Within r2SCAN+U, CaV3O6 (P42/nmc) is found to have a volume of 10 Å³/atom.
Within r2SCAN+rVV10, AlCrS3 (Cmc2_1) (600 K) is found to have a frequency below which heat is carried in 100 nm grains (50%) of 94 cm-1 and a frequency below which heat is carried in 100 nm grains (90%) of 181 cm-1.
NiRhPt2 (I4/mmm) was studied in r2SCAN meta-GGA, where its formation energy equals -0.1 eV/atom.
Within r2SCAN meta-GGA, MoNTi (P4/nmm) is found to have an electrons per atom (filled shells, Ti 3d) of 2.5, a band centre from the Fermi level (filled shells, Ti 3d) of -3.30 eV, an electrons per atom (filled shells, Mo 4d) of 5.1, a band centre from the Fermi level (filled shells, Mo 4d) of -2.47 eV, an electrons per atom (filled shells, N 2p) of 4.2 and a band centre from the Fermi level (filled shells, N 2p) of -5.31 eV.
Within r2SCAN+U, Br4FPu2 (R-3m) is found to have an absorption of a small sphere in water (400 to 700 nm) of 2.9 μm²/μm³ and an absorption of a small sphere in water (700 to 1350 nm) of 0.49 μm²/μm³.
Ag2HgS4Si (I-42m) was studied in PET-OMat-S (machine-learned potential), where its bulk modulus equals 55 GPa.
AlCrCu (I4mm) was studied in MACE-MPA-0 (machine-learned potential) (remark: not the ground state; doubtful: it relaxed to a cell whose proportions differ from the given one's by over 8%; without LO-TO splitting), where its highest zone-center phonon frequency equals 288 cm-1.
Fe2PtAl3 (P4/mmm) was studied in r2SCAN meta-GGA, where its energy above hull equals 132 meV/atom, its cohesive energy equals 4.76 eV/atom, its density equals 8.31 g/cm³ and its formation energy with spin-orbit coupling equals -0.454 eV/atom.
Within r2SCAN meta-GGA, a neutral strontium vacancy (V(Sr)) in Rh4Sn13Sr3 (Pm-3n) (μ_Sr at the Sr-rich limit) is found to have a unrelaxed formation energy of 3.29 eV and a change of net moment of 0.0 μB.
Within r2SCAN meta-GGA, B4IrRh4Y2 (Fmmm) is found to have a field gradient Vzz (Y) of 7.20 ×10²¹ V/m², a field gradient's asymmetry (Y) of 0.73, a field gradient Vzz (B) of 0.88 ×10²¹ V/m², a field gradient's asymmetry (B) of 1, a quadrupole coupling size (B) of 0.861 MHz and a highest NQR line (B) of 0.496 MHz.
F16H4MnSb2 (P-1) was studied in r2SCAN+U+rVV10 shifted to the HSE06 gap, where its onset of direct absorption at 1 per μm equals 5.34 eV, its calculated onset above band gap equals 0.62 eV, its onset of direct absorption at 10 per μm equals 7.85 eV, its direct absorption at 589 nm equals 0.00 per μm and its efficiency of an ideal solar cell 0.5 μm thick by direct absorption equals 0.0 %.
Within HSE06 hybrid DFT, a substitutional sulfur impurity at the oxygen site next to a silicon vacancy (S(O)–V(Si)) in quartz (silicon(IV) oxide) (P3_221) (remark: S_O(+2) may not be converged; the host may rearrange around S_O(+2)) is found to have a binding energy (positive if they attract) (S_O(+2) + v_Si(0) → S_O–v_Si(+2)) of 12.84 eV.
Within r2SCAN meta-GGA, Ag3Ni3O8Te (C2/m) is found to have a density of 6.48 g/cm³, an energy above competing phases of 25 meV/atom, a cohesive energy of 4.03 eV/atom and a states at Fermi level of 0.21 per eV per atom.
Within r2SCAN meta-GGA, Hf3RuGa3 (Cmcm) is found to have a states at Fermi level with spin-orbit coupling of 0.49 per eV per atom.
BaBiSe2F (P4/nmm) was studied in HSE06 with spin–orbit coupling, where its undoped Seebeck coefficient (300 K) equals -422 μV/K, its undoped Seebeck coefficient (600 K) equals -273 μV/K and its undoped Seebeck coefficient (900 K) equals -228 μV/K.
Pd4GeSi (P4mm) was studied in DFT-LDA, where its volume equals 14 Å³/atom.
Zr vacancy in Ag2Zr(SeO3)2F2 (Cmce) was studied in r2SCAN with HSE06 band edges, where its unpaired electrons (charge -2) equals 0.00, its unpaired electrons (charge -3) equals 1 and its unpaired electrons (charge -4) equals 0.00.
Cu6La2Sr (P6/mmm) was studied in r2SCAN meta-GGA, where its surface energy of the lowest termination of the easiest face equals 0.21 J/m² and its work function of the lowest termination of the easiest face equals 2.79 eV.
Within r2SCAN meta-GGA, the (101) surface of Ta6MoPt (I4/mmm) (ending in half a plane of Pt over Ta) is found to have an outer atoms move out from slab middle (Pt) of -0.29 Å.
FLaO3Se (P-1) was studied in r2SCAN meta-GGA, where its field gradient Vzz (F) equals 2.14 ×10²¹ V/m² and its field gradient's asymmetry (F) equals 0.19.
CoIrMoW (Pmmm) (lattice fixed to that of WMoIrPt) was studied in HSE06 hybrid DFT, where its calculated band gap equals 0.0 eV.
Within r2SCAN+rVV10, a ZrPtGe (001) [Pnma]/V3Sn (111) [Pm-3n] stack is found to have a work of separation of 4.07 J/m², a shortest distance across of 2.50 Å and a contact potential of 0.451 eV.
AcF4Na (P4/mmm) was studied in r2SCAN meta-GGA, where its energy above hull equals 65 meV/atom, its cohesive energy equals 5.32 eV/atom, its density equals 5.57 g/cm³ and its formation energy with spin-orbit coupling equals -3.968 eV/atom.
Within SG4, Cd2HgMg3Se6 (P3m1) is found to have a calculated smallest direct gap of 0.721 eV.
Ga2SbSr5 (I4/mcm) was studied in r2SCAN meta-GGA, where its electrons per atom (filled shells, Sb 5p) equals 4.9 and its band centre from the Fermi level (filled shells, Sb 5p) equals -2.32 eV.
CrNiAg2 (I4/mmm) was studied in r2SCAN meta-GGA, where its formation energy equals 0.2 eV/atom.
the (100) BaCu2F2S2Sr surface (P4mm) (outermost layer BaCuSF, subsurface SrCuSF, from the bulk band edges) was studied in r2SCAN meta-GGA, where its surface ionization energy equals 2.9 eV.
Within r2SCAN+rVV10, La4SeS3 (Cmmm) is found to have a unscreened plasma energy of free electrons of 4.17 eV, a least unscreened plasma energy over polarisations of 3.69 eV, a lowest plasmon of 11.73 eV, a plasmonic quality −ε1/ε2 at 633 nm of 1.5, a sunlight absorbed by an opaque piece of 39 % and a daylight through a 10 nm film of 78 %.
hafnium(IV) oxide (HfO2) (Pbca) was studied in r2SCAN meta-GGA, where its vibrational free energy (50 K) equals 68 meV/atom, its vibrational free energy (100 K) equals 67 meV/atom, its vibrational free energy (200 K) equals 58 meV/atom, its vibrational free energy (298 K) equals 43 meV/atom, its vibrational free energy (600 K) equals -41 meV/atom and its vibrational free energy (1000 K) equals -208 meV/atom.
K2O5S2 (P2_1/m) (biaxial ε_∥ = -0.75%, (001) plane) was studied in r2SCAN meta-GGA, where its volume equals 17 Å³/atom. In experiments on unstrained K2O5S2 (P21/m), the volume is 17.50 Å³/atom (diffraction).
Within DFT-LDA, CoNiO2 (R-3m) is found to have a formation energy of -1.1 eV/atom.
Within r2SCAN meta-GGA, WSi2 on Si(111), with segregated B is found to have an interface energy of 1.72 J/m².